DFT results

With DFT (r2SCAN), we obtain for Er₂Ni₂Sc (space group R-3, #148) a ρ of 8.18 g cm⁻³, a decomposition energy ΔEd (compound minus competing phases) of 13 meV atom⁻¹ and a DOS(EF) of 0.92 per eV per atom.
Calculations on Au₂STe (space group Pmn2₁, #31) with hybrid DFT (HSE06) yield a computed Eg (direct) of 1.77 eV.
With DFT-PBEsol, we obtain for rock-salt SrO (space group Fm-3m) (remark: without LO-TO splitting) a highest-frequency Γ mode without LO–TO splitting of 205 cm-1. Experimentally, it has a highest zone-centre phonon of 224.2 cm⁻¹ (TO mode).
Calculations on FeN₂Sr₂ (space group C2/m, #12) with DFT (r2SCAN) yield a maximum magnetic moment on an individual atom of 2.59 Bohr magnetons, a magnetisation μ0M of 0.00 T and an E(lowest non-FM order) − E(FM) of -343 meV per magnetic atom.
Calculations on the Σ = 5 (310) CSL boundary in Fe with Be and Mo segregants with PBE yield a solute segregation energy of -0.523 eV per solute, a GB embrittlement potency of -0.436 eV per solute and an excess volume per GB area ΔV/A of 1.01 Å.
Calculations on B₂Ir₂NdRh (space group Cmmm, #65) with DFT (r2SCAN) yield a ρ of 13.27 g cm⁻³, a decomposition energy ΔEd (compound minus competing phases) of 31 meV atom⁻¹ and a DOS(EF) of 0.36 per eV per atom.
Calculations on Ba₃BrInSe₄ (space group I4/mcm, #140) with hybrid DFT (HSE06) yield a computed Eg (direct) of 3.30 eV.
With r2SCAN+rVV10, we obtain for Ag2HgBr4 (space group Fd-3m) a ΔHf of -0.46 eV atom⁻¹.
Calculations on AlCOW (space group P3m1, #156) (in the unit cell of AlWCN) with DFT (r2SCAN) yield an electronic density of states near the Fermi level (within about 0.2 eV) of 0.521 states/eV per atom, a Fermi-surface average of vF of 2.583 10⁵ m/s, a directionally averaged bare plasma frequency of 3.027 eV, an ab-plane unscreened plasma frequency of 3.399 eV, a ħω_p,c of 2.092 eV and a directionally averaged resistivity–mean free path product of 14.27 10⁻¹⁶ Ω m².
Calculations on NbO₄Sb (space group Cc, #9) (wavelength: 1550) with crystal optics for second-harmonic generation (r2SCAN+rVV10's bands, shifted to HSE06's gap) yield a spatial walk-off in the optimum phase-matching direction for SHG of 1550 nm light of 0.8 degrees, a birefringence at 1550 nm of 0.075 and a shortest phase-matched second-harmonic wavelength of 603 nm.
Calculations on wolframite-type InVO4 (space group P2/c) with hybrid DFT (HSE06) yield a computed energy band gap of 3.05 eV.
Calculations on BaBeBP2 (space group Pmc21) with r2SCAN, for the best-conducting or the mean polarisation yield a lowest plasmon resonance energy (max-conductivity or avg. polarization) of 1.43 eV.
Calculations on AgMg₂Zn₃ (space group P6₃/mmc, #194) with DFT (r2SCAN) yield a planar-surface αs of 22 %, a plasmonic quality factor −ε1/ε2 at 250 nm of 2.25, a R at 250 nm of 74 % and a visible light transmission (VLT) at 10 nm film thickness of 17 %.
Calculations on SrCrO2 (space group P4/mmm) (start: HSE06) with spin-polarised G₀W₀@HSE06 yield an E(lowest unoccupied d) − E_CBM (G₀W₀/HSE06) of 1.67 eV.
With r2SCAN+rVV10, we obtain for As₂Cu₃MnRb (space group Pnma, #62) a ρ of 5.97 g cm⁻³, a decomposition energy ΔEd (compound minus competing phases) of 61 meV atom⁻¹, a cohesion energy of 3.51 eV atom⁻¹ and a DOS(EF) of 0.38 per eV per atom.
With r2SCAN+rVV10, we obtain for LiF (space group Fm-3m) a magnetic moment per atom of 0.00 μB/atom.